First-principles data

- ordered Hf3Te0.5Se1.5 (space group Amm2): rVV10 volume 23.1 Å³ per atom
- HfAuCuIn (space group F-43m): r2SCAN+rVV10 volume 17.5 Å³ per atom
- AgCuAl2Te4 (space group I-4): DFT (r2SCAN) volume 29.0 Å³ per atom
- Ag7RhF12 (space group R-3): DFT (r2SCAN) volume 14.9 Å³ per atom
- PdPtSe2O6 (space group P-1): rev-vdW-DF2 volume 15.2 Å³ per atom
- FeCrSe4 (space group C2/m): r2SCAN+rVV10 volume 20.0 Å³ per atom
- LaY3Ge2Mo2O16 (space group C2), +1.5% biaxial strain in the (010) plane: DFT (PBEsol) volume 12.3 Å³ per atom
- Hf4MoSi3C8 (space group P3m1): mBEEF volume 13.2 Å³ per atom
- CsBaTa3Ru8In2Sn5 (space group Pmmm): r2SCAN+rVV10 volume 18.8 Å³ per atom
- ordered Hf0.25Ti0.75S2 (space group R-3m): rev-vdW-DF2 volume 20.3 Å³ per atom
- SrLaRh4 (space group F-43m): DFT (r2SCAN) volume 18.8 Å³ per atom
- Fe2InSi (space group P4/mmm), NSP calculation: DFT (r2SCAN) volume 12.6 Å³ per atom
- CrV2WN4 (space group P-6m2), P-6m2-type order, 9% pairs of dissimilar atoms: DFT (r2SCAN) volume 8.9 Å³ per atom
- C8H12N2O8Zn (space group P21/c): r2SCAN+rVV10 volume 9.0 Å³ per atom
- Tl2Cu2SnS4 (space group Ibam): rVV10 volume 23.6 Å³ per atom [expt.: volume 22.58 Å³/atom (175 K, diffraction)]
- C12H2F8N2S4 (space group P21/c): r2SCAN+rVV10 volume 12.6 Å³ per atom